| compound | symmetry | system | method | remark | result | measured |
|---|---|---|---|---|---|---|
| tetragonal Sr2YPd4Ga3 | P-4m2 | - | r²SCAN | - | interband ε_2 at 0.5 eV 79; interband ε_2 at 0.75 eV 44; interband ε_2 at 1 eV 27; interband ε_2 at 1.25 eV 25; interband ε_2 at 1.5 eV 22; interband ε_2 at 2 eV 11 | - |
| monoclinic Ba4SeS3I4 | C2 | - | GGA-PBEsol | doubtful | m_e* 0.70 m0 | - |
| monoclinic MnNb3O6 | C2/m | (10-1) face, terminated by 4 O, with half a layer of Mn and Nb beneath, from the bulk band edges | r²SCAN | - | CBM depth below vacuum 3.72 eV | - |
| monoclinic Fr5RbF6 | C2/m | - | r²SCAN | - | energy above the convex hull 7 meV atom⁻¹; D_calc 6.47 g/cm3; formation energy per atom including spin-orbit coupling -2.776 eV atom⁻¹ | - |
| rhombohedral Bi3RhZrIr3O14 | R-3m | - | r²SCAN | - | shear modulus of elasticity 96 GPa; elastic modulus 251 GPa | - |
| FePd2Se2 | Ibam | neutral Se vacancy, Se-rich | r²SCAN | - | unrelaxed formation energy E_f 2.29 eV; change in net magnetic moment 0.7 Bohr magnetons | - |
| tetragonal BaLaFeRuO6 | P-421m | - | HSE | - | highest spin moment of any atom 4.200 Bohr magnetons | - |
| monoclinic RbLaTiS4 | P21/m | - | r2SCAN + spin-orbit coupling | - | r²SCAN bandgap including SOC 2.50 eV | - |
| tetragonal Mg2AgInSe4 | I-42m | - | r²SCAN | - | ΔE_f -1.00 eV atom⁻¹ | - |
| orthorhombic Pb2Pa2O7 | Cmmm | neutral O-site vacancy (V_O), O-rich limit | r²SCAN | - | E_f 4.15 eV | - |
| triclinic CdC7H2O6·3H2O | P1 | - | r²SCAN | signs depend on the cell's orientation | piezo coefficient d11 11.6 pC/N; piezo coefficient d12 -2.4 pC/N; piezo coefficient d13 -3.8 pC/N; piezo coefficient d14 7.2 pC/N; piezo coefficient d15 7.0 pC/N; piezo coefficient d16 9.3 pC/N | - |
| rhombohedral Sc4MgPd2Zn | R-3m | - | r²SCAN | - | elastic stiffness C11 138 GPa; elastic stiffness C12 69.1 GPa; elastic stiffness C13 63.6 GPa; elastic stiffness C33 140 GPa; elastic stiffness C44 28.5 GPa; elastic stiffness C14 -4.5 GPa | - |
| Pb5Se3Te2 | Immm | at 4 GPa | GGA-PBEsol | - | V/N 28.3 Å³/atom | - |
| orthorhombic Ba2AuCu | Amm2 | - | HSE | - | average DOS within approximately ±0.2 eV of the Fermi level 0.621 states/eV per atom; avg. Fermi velocity v_F 4.863 10⁵ m/s | - |
| monoclinic FeNi2Te4 | C2/m | -0.5% (100) biaxial strain | PBEsol+DMFT | - | largest lasting magnetic moment of any d shell in the paramagnetic regime 0.520 Bohr magnetons; largest instantaneous d-electron local moment 1.737 Bohr magnetons; mass enhancement factor 1.410 | - |
| tetragonal Ba2HgTe2F2 | P-4m2 | - | GGA-PBEsol | - | lowest zone-center optical phonon frequency (negative if imaginary) 39.70 cm⁻¹ | - |
| Sc4IrGa3 | P4/mmm | - | r²SCAN | - | interband ε_2 at 3 eV 13; interband ε_2 at 5 eV 10 | - |
| bixbyite In2O3 | Ia-3 | defect pair of C substituting for O and F substituting for O (C_O–F_O) | HSE | shallow levels aren't counted | lower limit of the stable charge-state range -1 e | - |
| tetragonal SrCaCu2Si2 | P4mm | - | GGA-PBEsol | - | B_0 56 GPa | - |
| Cu2InGaSe4 | I-42m | electrons | r2SCAN + spin-orbit coupling | The undoped crystal's own electrons and holes change the coefficient by 10 μV/K or more up to 10¹⁸ per cm³ at 600 K and up to 10¹⁹ at 900 K, and the second set's often at heavier doping and lower temperature too. Those values hang on the gap, and on giving electrons and holes the same relaxation time. r2SCAN usually makes a gap too narrow. HSE06 gives these bands a gap of 0.78 eV | S at carrier concentration 1e+18 cm⁻³ and T = 300 K -116 uV/K; S at carrier concentration 1e+19 cm⁻³ and T = 300 K -52 uV/K | - |
| Ca2CrSbO6 | C2/m | spins parallel | PBEsol+U | - | highest spin moment of any atom 2.619 Bohr magnetons | Ca2CrSbO6 (P21/c): ordered moment = 2.6 μB (for Cr, low-temperature neutron powder diffraction) |
| P63/mmc Pm(0001) on P4/mmm Ca3BN3(110) | - | - | r2SCAN+rVV10 | - | closest atomic contact across the interface 2.34 Å; interface dipole 1.82 eV | - |
| Ca2Ir2Ga3Sn | Cm | - | r²SCAN | - | number of 5d electrons per iridium atom in filled states 8.3; iridium 5d band centre (filled states only, Fermi level at zero) -2.63 eV; number of 4s electrons per gallium atom in filled states 1.3; gallium 4s band centre (filled states only, Fermi level at zero) -6.51 eV; number of 4p electrons per gallium atom in filled states 2.3; gallium 4p band centre (filled states only, Fermi level at zero) -3.08 eV | - |
| monoclinic Al2HfSe5 | C2/m | NM calculation | r2SCAN+rVV10 | - | ΔE_f -1.17 eV atom⁻¹ | - |